Calculated properties

formula & space group & case & functional & result & measured \\
\hline
CdSbS$_2$Br & C2/m & - & r2SCAN+rVV10 & atomic volume 24.5 Å3/atom & volume = 24.56 Å³/atom (293 K, diffraction) \\
KBiF₄ & I4₁/amd & - & r2SCAN meta-GGA & ΔE$_f$ -2.76 eV atom⁻¹ & - \\
Tc$_2$Al & I4/mmm & - & r2SCAN meta-GGA & bulk modulus B 244 GPa & - \\
(N$_2$H$_6$)(HPO$_3$F)$_2$ & C2/c & - & r2SCAN+rVV10 & atomic volume 9.5 Å3/atom & - \\
Li$_2$Pd$_2$Cd$_2$InSn & P$\bar{4}$m2 & - & r2SCAN meta-GGA & In 5p PDOS per atom integrated over occupied states 2.9; barycentre of the filled part of the In 5p band referenced to the Fermi energy -2.73 eV; Sn 5s PDOS per atom integrated over occupied states 1.5; barycentre of the filled part of the Sn 5s band referenced to the Fermi energy -7.80 eV; Sn 5p PDOS per atom integrated over occupied states 3.4; barycentre of the filled part of the Sn 5p band referenced to the Fermi energy -3.04 eV & - \\
tetragonal SrTiO$_3$ & I4/mcm & - & GGA-PBEsol & softest optical mode frequency at q = 0 (negative if unstable) -66.66 cm-1; mean electronic dielectric constant ε$_∞$ 6.325; isotropically averaged refractive index n(λ → ∞) 2.515; birefringence (n$_e$ − n$_o$) 0.006 & SrTiO3 (cubic perovskite, Pm-3m): electronic permittivity = 5.1 (single crystal, ellipsometry); SrTiO3 (cubic, Pm-3m): refractive index = 2.41 (298 K); SrTiO3 (phase not stated): size of the birefringence = 0.0024 (single crystal, fully 18O-substituted, approximate low-temperature maximum, under 1.40 kV/cm along [110], rotating analyzer) \\
chalcopyrite ZnSnAs$_2$ & I$\bar{4}$2d & - & r2SCAN+rVV10 & avg. Bader vol. (Zn) 16.1 Å^3; avg. Bader vol. (Sn) 24.6 Å^3; avg. Bader vol. (As) 29.6 Å^3 & - \\
CrNiSi2 & Pbam & - & r2SCAN meta-GGA & theoretical density 5.70 g/cm³; signed distance to the hull of all other phases (positive above) 96 meV per atom; cohesive energy per atom 4.65 eV atom⁻¹; N(E$_F$) 0.44 per eV per atom & - \\
Zn2TaN3 & Cmc21 & C on N's site, site 4a at 0 0.35 0.86, in equilibrium with the phases into which the crystal would decompose & r2SCAN with HSE06 band edges & formation energy (E$_F$ = E$_g$/2) 2.43 eV & - \\
MnFeSbO6 & P42nm & at 600 K & r2SCAN+U & median free path ℓ of the phonons that carry heat 34 nm; median group velocity of heat-carrying phonons 4.1 km s⁻¹; median relaxation time of heat-carrying phonons 7.2 ps & - \\
UDy$_{3}$Rb$_{3}$S$_{8}$ & R$\bar{3}$m & - & r2SCAN+rVV10 & total mag. moment w/o 4f contribution 0.00 μB per formula unit & - \\
Y$_3$Si$_2$ & P4/mbm & - & r2SCAN meta-GGA & avg. Bader vol. (Y) 19.6 Å^3; avg. Bader vol. (Si) 30.3 Å^3 & - \\